First-principles data

Calculations on MgAs2Se4 (C2/m, No. 12) with DFT (r2SCAN) yield an E_form of -0.5 eV/atom.
With DFT (r2SCAN), we obtain for LaBi2O4Te (P4/mmm, No. 123) an E_form of -1.9 eV/atom.
Calculations on Ba2Y2Zn8O13 (Cm, No. 8) with DFT (r2SCAN) yield an E_form of -2.2 eV/atom.
Calculations on 1T-vanadium diselenide with DFT-LDA yield an E_form of -0.7 eV/atom.
With DFT (r2SCAN), we obtain for SrPtP2 (P2/m, No. 10) an E_form of -1.0 eV/atom.
With r2SCAN+U+rVV10, we obtain for Li2SnF6 (P42/mnm) an E_form of -3.0 eV/atom.
In experiments on PtCu3 (Pm-3m), the formation enthalpy is -43.19 kJ/mol (powder, direct synthesis calorimetry). Calculations on Cu3Au-type PtCu3 with OFR2 yield an E_form of -0.1 eV/atom.
Calculations on BiPtS (P213, No. 198) with DFT (r2SCAN) yield an E_form of -0.4 eV/atom.
Calculations on CrRh6Au (P4/mmm) with AM05 (remark: doubtful: it includes the strain energy of another functional's geometry) yield an E_form of 0.0 eV/atom.
Calculations on VWIrPt (Pmmm) with DFT (PBEsol) yield an E_form of -0.4 eV/atom.
With DFT (PBEsol), we obtain for zirconium monoarsenide (ZrAs) (R3m, No. 160) an E_form of -1.2 eV/atom.
Calculations on Ag3GeS4 (I-42m) with DFT (r2SCAN) yield an E_form of -0.2 eV/atom.
Calculations on Mg6PtCu2 (Immm, No. 71) with DFT (r2SCAN) yield an E_form of -0.3 eV/atom.
Calculations on Cd4HgS2Se3 (Cm, No. 8) with DFT (r2SCAN) yield an E_form of -0.7 eV/atom.
With RPA@r2SCAN, we obtain for CsAgCdTe2 (I-4m2, No. 119) an E_form of -0.7 eV/atom.
Calculations on a random alloy of Mo0.375Sc0.625N (Fm-3m, No. 225) with DFT (r2SCAN) yield an E_form of -1.5 eV/atom.
Calculations on Ca3YIn4 (Im-3m, No. 229) with DFT (r2SCAN) yield an E_form of -0.6 eV/atom.
With DFT (r2SCAN), we obtain for Ag5In2Ga4 (C2/m, No. 12) an E_form of 0.1 eV/atom.
Calculations on Y3Mg3IrPt2 (P-62m, No. 189) with DFT (r2SCAN) yield an E_form of -0.9 eV/atom.
Calculations on Y2TeS (R3m, No. 160) with TM (remark: doubtful: it includes the strain energy of another functional's geometry) yield an E_form of -1.8 eV/atom.
Calculations on NbPdS3 (Pm) (no spin) with r2SCAN+rVV10 yield an E_form of -0.9 eV/atom.
Calculations on Zr6CuBi2 (P-62m, No. 189) with DFT (r2SCAN) yield an E_form of -0.4 eV/atom.
With DFT (r2SCAN), we obtain for Ag2ZnScF7 (Imm2, No. 44) an E_form of -2.7 eV/atom.
Calculations on Sn5Sb (P6/mmm, No. 191) with DFT (r2SCAN) yield an E_form of 0.1 eV/atom.
Calculations on RbKTl2Br4 (P2/m, No. 10) with DFT-LDA yield an E_form of -1.5 eV/atom.
With DFT (r2SCAN), we obtain for Ni3InGa2 (P6/mmm, No. 191) an E_form of -0.3 eV/atom.
With DFT (PBEsol), we obtain for In4PBiSb2 (R3m, No. 160) an E_form of 0.0 eV/atom.
Calculations on RbLiHg2F8 (P-1) with DFT (r2SCAN) yield an E_form of -1.9 eV/atom.
Calculations on Ca4Nb4SnGe3 (Amm2, No. 38) with hybrid DFT (HSE06) (remark: doubtful: it includes the strain energy of another functional's geometry) yield an E_form of -0.4 eV/atom.
With DFT (r2SCAN), we obtain for Zr2ZnN (P63/mmc, No. 194) an E_form of -1.1 eV/atom.
With DFT (r2SCAN), we obtain for Hf4MnGa (P4/mcc, No. 124) an E_form of -0.2 eV/atom.
With r2SCAN+rVV10, we obtain for Sr3Pr2UP6 (C2/m) an E_form of -1.4 eV/atom.